First-principles data

## La8O3N4 in C2/m
DFT-r2SCAN results
cell volume per atom: 19.1 Å^3/atom

## ordered Cd0.75Hg0.25SbAs0.5P0.5 in Cm
SOGGA results
cell volume per atom: 23.0 Å^3/atom

## Co2Er3Ge3 in Cmcm
DFT-r2SCAN results
cell volume per atom: 18.4 Å^3/atom

## Sn4AgAuPd2 in P-3m1, uniaxially strained by +1.5% along [0001]
DFT-PBEsol results
cell volume per atom: 21.1 Å^3/atom

## CdCu3SbS5 in P-4
r²SCAN+rVV10 results
cell volume per atom: 20.2 Å^3/atom

## Cu4AgSc in F-43m
DFT-PBEsol results
cell volume per atom: 13.6 Å^3/atom

## FeGe in Pm-3m
DFT-HSE06 results
cell volume per atom: 11.4 Å^3/atom
experiment: FeGe (P213): volume = 12.89 Å³/atom (diffraction)

## Ta2Si (ditantalum silicide) in I4/mcm, uniaxially strained by -0.8% along [100]
PET-MAD-S 1.6 (machine-learned potential) results
cell volume per atom: 15.9 Å^3/atom

## SnGaAu3 in P2_1/m
DFT-r2SCAN results
cell volume per atom: 20.3 Å^3/atom

## P (phosphorus) in P4_2/mnm
PBEsol+D3 results
cell volume per atom: 15.4 Å^3/atom
experiment: P (Cmce): volume = 19.03 Å³/atom (293 K, diffraction)

## Pd6Cu2AuZn3 in Cmmm
DFT-PBEsol results
cell volume per atom: 13.9 Å^3/atom

## MgIn2SnAs4 in I-42m, +0.5% biaxial strain in the (001) plane
CHGNet 0.3.0 (machine-learned potential) results
cell volume per atom: 28.9 Å^3/atom

## AlFeMn7Ta3 in P3m1
SOGGA results
cell volume per atom: 12.3 Å^3/atom

## half-Heusler PtTiGe in F-43m, under biaxial strain of +3% in the (110) plane
DFT-PBEsol results
cell volume per atom: 17.8 Å^3/atom

## AlCuNiTi in F-43m
DFT-r2SCAN results
cell volume per atom: 12.9 Å^3/atom

## CuK2Si4O10 in P2_1/m
r²SCAN+U results
cell volume per atom: 14.1 Å^3/atom
experiment: volume = 14.14 Å³/atom (diffraction)

## NiBTe3 in P-1
r²SCAN+rVV10 results
cell volume per atom: 22.7 Å^3/atom

## Ti5Ga11 in P4mm
DFT-r2SCAN results
cell volume per atom: 15.4 Å^3/atom

## B2 YAu in Pm-3m
PET-OMAD-S (machine-learned potential) results
cell volume per atom: 22.3 Å^3/atom
experiment: volume = 22.54 Å³/atom (diffraction)

## MnAg2BaO6 in C2/m
DFT-r2SCAN results
cell volume per atom: 15.1 Å^3/atom

## AuNi6Pt in P4/mmm, under biaxial strain of -2.25% in the (001) plane
SevenNet-0 (machine-learned potential) results
cell volume per atom: 12.3 Å^3/atom

## Mn3Hf2Si in C2/m
DFT-r2SCAN results
cell volume per atom: 15.1 Å^3/atom

## Sr6ZnFe2WO14 in C2
r²SCAN+U results
cell volume per atom: 13.0 Å^3/atom

## AlCr6Si2B6 in Cmmm
DFT-r2SCAN results
cell volume per atom: 8.9 Å^3/atom